hcp Re in P6$_3$/mmc, +2.4% biaxial strain in the (0001) plane, other dimensions held | PET-OMAD-S (machine-learned potential) | wavenumber of the lowest-lying optical phonon at the Brillouin zone centre (negative if imaginary): 102.6 1/cm
In$_3$Cu$_5$O$_4$ in C2 | SevenNet-l3i5 (machine-learned potential) | wavenumber of the lowest-lying optical phonon at the Brillouin zone centre (negative if imaginary): -42.77 1/cm
LaB$_6$ in Pm-3m | PET-OMAD-S (machine-learned potential) | wavenumber of the lowest-lying optical phonon at the Brillouin zone centre (negative if imaginary): -352.4 1/cm
NaMgAs in P4/nmm | PBEsol | wavenumber of the lowest-lying optical phonon at the Brillouin zone centre (negative if imaginary): 89.51 1/cm | average lattice thermal conductivity at 300 K: 2.523 W/m·K | c-axis phonon thermal conductivity κ$_{ph}$ at T = 300 K: 1.587 W/m·K
AlNbCO in P3m1 | MACE-MPA-0 (machine-learned potential) | wavenumber of the lowest-lying optical phonon at the Brillouin zone centre (negative if imaginary): 81.46 1/cm
Nb$_4$Ru$_2$CN in P-3m1 | PBEsol | wavenumber of the lowest-lying optical phonon at the Brillouin zone centre (negative if imaginary): 48.30 1/cm | 300 K lattice-scattering resistivity in the basal plane: 49.12 μΩ·cm | ρ$_{ph}$(300 K) along c: 90.62 μΩ·cm | electron-phonon coupling parameter: 1.052 | electron mean free path (EMFP) at 300 K: 1.805 nm
NbP in P-6m2, -1.5% biaxial strain in the (10-10) plane | r²SCAN | wavenumber of the lowest-lying optical phonon at the Brillouin zone centre (negative if imaginary): 332.7 1/cm
HfWSi in P3m1 | PBEsol | wavenumber of the lowest-lying optical phonon at the Brillouin zone centre (negative if imaginary): 110.6 1/cm
TiWTaAl in F-43m | EAM (force field) | wavenumber of the lowest-lying optical phonon at the Brillouin zone centre (negative if imaginary): 127.7 1/cm
antifluorite Li$_2$Se in Fm-3m, -2% biaxial strain in the (111) plane | PBEsol | wavenumber of the lowest-lying optical phonon at the Brillouin zone centre (negative if imaginary): 288.5 1/cm | average lattice thermal conductivity at 300 K: 12.98 W/m·K | lattice contribution to the thermal conductivity normal to the c axis at 300 K: 13.15 W/m·K | c-axis phonon thermal conductivity κ$_{ph}$ at T = 300 K: 12.63 W/m·K | mean κ$_{lat}$ of the monoisotopic crystal at T = 300 K: 14.37 W/m·K
PdTe$_2$ in P-3m1, +1.6% biaxial strain in the (0001) plane | SevenNet-0 (machine-learned potential) | wavenumber of the lowest-lying optical phonon at the Brillouin zone centre (negative if imaginary): 55.34 1/cm
GeSiO4 in Pmn21, +1.5% shear strain between [001] and [100] | CHGNet 0.3.0 (machine-learned potential) | wavenumber of the lowest-lying optical phonon at the Brillouin zone centre (negative if imaginary): 158.3 1/cm
calcite-type ScBO3 in R-3c, at 3 GPa | PBEsol | wavenumber of the lowest-lying optical phonon at the Brillouin zone centre (negative if imaginary): 170.1 1/cm | average lattice thermal conductivity at 300 K: 16.04 W/m·K | lattice contribution to the thermal conductivity normal to the c axis at 300 K: 16.57 W/m·K | c-axis phonon thermal conductivity κ$_{ph}$ at T = 300 K: 14.99 W/m·K | mean κ$_{lat}$ of the monoisotopic crystal at T = 300 K: 16.17 W/m·K [lab value: ScBO3 (R-3c) at ambient pressure: thermal conductivity = 23 W/(m K) (along c, 300 K, absolute steady-state longitudinal heat flow)]
Mg$_2$Sb in Fm-3m | PET-MAD-S 1.6 (machine-learned potential) | wavenumber of the lowest-lying optical phonon at the Brillouin zone centre (negative if imaginary): 180.1 1/cm
YSi2 in P6/mmm | LDA | wavenumber of the lowest-lying optical phonon at the Brillouin zone centre (negative if imaginary): 133.8 1/cm
In2ClBr in P4/mmm | PBE | wavenumber of the lowest-lying optical phonon at the Brillouin zone centre (negative if imaginary): -36.28 1/cm